r²SCAN+U gives KMoO(PO4)Cl [P4/nmm] an electron density of states mass of 10 m_e, an effective density of conduction states at 300 K of 8.2e+20 per cm³, a distance to the next conduction band of its spin of 0.00 eV, a hole mass of 6.7 m_e, a hole density of states mass of 7.8 m_e and an effective density of valence states at 300 K of 5.5e+20 per cm³. DFT (r2SCAN) gives AuRhS2 [P2/c] an energy above hull of 59 meV/atom, a cohesive energy of 4.14 eV/atom, a density of 8.17 g/cm³ and a formation energy with spin-orbit coupling of -0.438 eV/atom. r²SCAN+U predicts that monoclinic Ca2HfMoO6 [P21/c] has a shear modulus of 90.9 GPa, a Young's modulus of 232 GPa, a Poisson ratio of 0.28, a density of 6.05 g/cm³, a hydrostatic bulk modulus of 174 GPa and a universal anisotropy index of 0.30. r²SCAN+U predicts that Bi6VO8(PO4)2 [C2] has a formation energy of -1.9 eV/atom. DFT (PBEsol) gives monoclinic Mg6Te5Se [C2/m] (-3.6% uniaxial strain along [010], other dimensions held) a computed band gap of 0.3 eV. DFT (r2SCAN) predicts that tetragonal La2Ni4AuSi3 [P-4m2] has a states at the Fermi level of 0.69 per eV per atom. DFT (r2SCAN) gives monoclinic Ca2AgAl [P21/m] a states at the Fermi level of 0.62 per eV per atom. r²SCAN with hybrid band edges gives the a-Er2Si2O7/4H-SiC interface (remark: a learned potential made the glass; 4f levels left out) a hole barrier of 2.404 eV. revPBE+D3 gives NdGaO3 [Pnma] a lattice constant a of 5.570 Å, a lattice constant b of 7.758 Å and a lattice constant c of 5.444 Å. In the lab, it shows a = 5.495, b = 7.687, c = 5.418 Å (diffraction, on the paper's own axes). r²SCAN and r²SCAN+rVV10 predicts that monoclinic Pd2GeO6 [C2/m] has a static dielectric constant of 11. DFT (r2SCAN) predicts that tetragonal LuRu2P2 [I4/mmm] has a lowest optical phonon at the zone centre (negative if imaginary) of 92.45 cm⁻¹. hybrid DFT (HSE06) gives rhombohedral La4Se3 [R-3m] a computed band gap of 0.0 eV. a learned potential gives a-Si0.86Mg0.14O1.423N0.291 a density of 2.468 g/cm³, a number density of 74.160 atoms/nm³ and a mean coordination of the cations of 4.062. DFT (r2SCAN) gives tetragonal Li2LaAlO4 [I-42m] (+2.4% biaxial strain in the (110) plane, other dimensions held) a mean distance to the nearest neighbour of 1.925 Å, a shortest distance from La to its first shell of neighbours of 2.438 Å and a longest distance from La to its first shell of neighbours of 2.864 Å. DFT (r2SCAN) predicts that orthorhombic Fe5Co3 [Pmmm] has a formation energy of -0.2 eV/atom. TM predicts that triclinic ordered FeSbSe0.75S0.25 [P1] (at 5 GPa) has a computed band gap of 0.7 eV. DFT (r2SCAN) gives monoclinic Ca2ScTaN4 [P2/m] a nearest neighbours (Ta–N) of 2.11 Å, a nearest neighbours (Sc–N) of 2.24 Å and a nearest neighbours (Ca–N) of 2.40 Å. HSE06 + SOC predicts that electrons in Na3BS3 [C2/c] has a Seebeck coefficient at 600 K (doping 1e+18 per cm³) of -723 μV/K, a Seebeck coefficient at 600 K (doping 1e+19 per cm³) of -525 μV/K, a Seebeck coefficient at 600 K (doping 1e+20 per cm³) of -329 μV/K and a Seebeck coefficient at 600 K (doping 1e+21 per cm³) of -147 μV/K. r²SCAN+rVV10 shifted to the HSE06 gap gives tetragonal ordered Na0.5Li0.5TlCl4 [I-4] an onset of direct absorption at 1 per μm of 3.30 eV, a computed onset above band gap of 0.02 eV, an onset of direct absorption at 10 per μm of 3.75 eV, a direct absorption at 589 nm of 0.00 per μm and an efficiency of an ideal solar cell 0.5 μm thick by direct absorption of 2.2 %. r²SCAN with HSE06 band edges predicts that a N atom occupying an O lattice site (N_{O}) in monoclinic Ba2ZnO3 [C2/c] (site 4e at 0 0.41 0.25, in the growth that favours it most) has a formation energy with Fermi level at valence band top (charge 0) of 2.20 eV and a formation energy with Fermi level at valence band top (charge -1) of 4.28 eV. SevenNet-0 (machine-learned potential) gives hexagonal TiFeSb [P63mc] (remark: doubtful: it relaxed to a cell whose proportions differ from the given one's by over 8%) an elastic constant C44 of 38.83 GPa, a Poisson's ratio (Hill average) of 0.399, a longitudinal speed of sound in a polycrystal of 4.662 km/s, a transverse speed of sound in a polycrystal of 1.914 km/s and an elastic Debye temperature of 252.4 K. DFT (r2SCAN) gives a Ti atom occupying a La site (Ti_{La}) in a-La40O60 (at.%) (mean over sites) (remark: the same calculation in HSE06 failed its lab check; a learned potential made the glass) a transition level above valence band (+1/0) of 3.08 eV and a transition level above valence band (0/-1) of 3.27 eV. hybrid DFT (HSE06) gives BaSr2Zn [P4/mmm] a lowest optical phonon at the zone centre (negative if imaginary) of 35.13 cm⁻¹. r²SCAN+rVV10 predicts that triclinic GeSbF5 [P1] has an energy above hull of 35 meV/atom, a cohesive energy of 3.96 eV/atom, a density of 4.33 g/cm³ and a formation energy with spin-orbit coupling of -2.345 eV/atom.